Simulation summary

Measurements on AlTaO4 (C2/m) find a thermal conductivity of 3.9 W/(m K) (polycrystal, 94.5% dense, 298 K, laser flash with DSC heat capacity). Calculations on AlTaO$_4$ (space group P2/c, no. 13) (temperature: 300, grain: 20) with Boltzmann equation in r2SCAN yield a mean lattice thermal conductivity at 300 K by the Boltzmann equation in r2SCAN of 11.47 W/(m K) and a lattice thermal conductivity in r2SCAN at 300 K in grains of 20 nm of 4.6 W/(m K).

With r2SCAN+U, we obtain for Li$_3$UO$_4$ (space group Pm$\bar{3}$m, no. 221) a largest atomic moment of 0.92 μB, a magnetisation of 0.00 T and a lead of parallel spins over the best other order of -13 meV per magnetic atom.

With GGA-PBE, we obtain for an antimony substitutional on silicon (Sb$_{Si}$) in stishovite (SiO$_2$) (on 1 of 8 sublattice sites) (remark: doubtful) a substitution energy of 7.25 eV.

With GGA-PBE, we obtain for BaSrZr$_2$O$_6$ (space group P4/mmm, no. 123) (remark: doubtful) a hole mass (harmonic mean over directions) of 1.257 m_e.

With derived from a calculation of effective masses (r2SCAN on HSE06+D3's structure, without spin-orbit coupling), we obtain for Y$_2$CBr$_2$ (space group R$\bar{3}$m, no. 166) a mean electron mass within the layers in r2SCAN of 0.38 mₑ.

With r2SCAN meta-GGA, we obtain for EuIr$_2$Ge$_2$ (space group I4/mmm, no. 139) a formation energy of -0.78 eV/atom.

Calculations on TlCl (space group Pm$\bar{3}$m, no. 221) with r2SCAN+rVV10, with polar phonons by Feynman's polaron yield a mass of the electrons' large polaron of 0.358 mₑ and a mass of the holes' large polaron of 0.741 mₑ.

Calculations on AgInSiTe4 (space group I-4) with r2SCAN meta-GGA yield a formation energy of -0.26 eV/atom.

Calculations on Cu$_2$ZrSI$_4$ (space group I4/m, no. 87) with r2SCAN, of the electrons alone, at long wavelengths yield a birefringence of 0.205 and a refractive index of 2.947.

Calculations on GdBiTe3 (space group R3m) with r2SCAN+rVV10 yield a largest atomic moment of 7.03 μB, a magnetisation of 0.00 T and a lead of parallel spins over the best other order of -1 meV per magnetic atom.

Calculations on Co$_3$InSnS$_2$ (space group R$\bar{3}$m, no. 166) with r2SCAN meta-GGA yield a magnetic moment of 0.00 μB/atom.

Calculations on 1T-HfTe2 (space group P-3m1) with phonons alone in PBEsol, at 300 K yield a mean free path of electrons at 300 K of 6.9 nm.

With MACE-MPA-0 (machine-learned potential), we obtain for NiAs-type ScTe (+2.4% uniaxial strain parallel to [0001]) a volume of 25.6 Å³/atom.

With SevenNet-0 (machine-learned potential), we obtain for rock-salt TiN (space group Fm-3m) (-2.4% uniaxial strain along [110]) a lowest optical phonon at the zone centre (negative if imaginary) of 488.8 cm⁻¹.

Calculations on InGaS$_2$ (space group P2$_1$/m, no. 11) (start: r²SCAN) with GW (G₀W₀@r2SCAN) yield a calculated band gap of 2.54 eV.

With PBEsol+DMFT at 600 K, we obtain for NiAlF$_6$ (space group R$\bar{3}$, no. 148) (double counting: following, kelvin: 600) a magnetic ions' share of the states at the poorer edge of the gap by DMFT, taken as 0 if there is no gap or a wide band sets it of 71 %.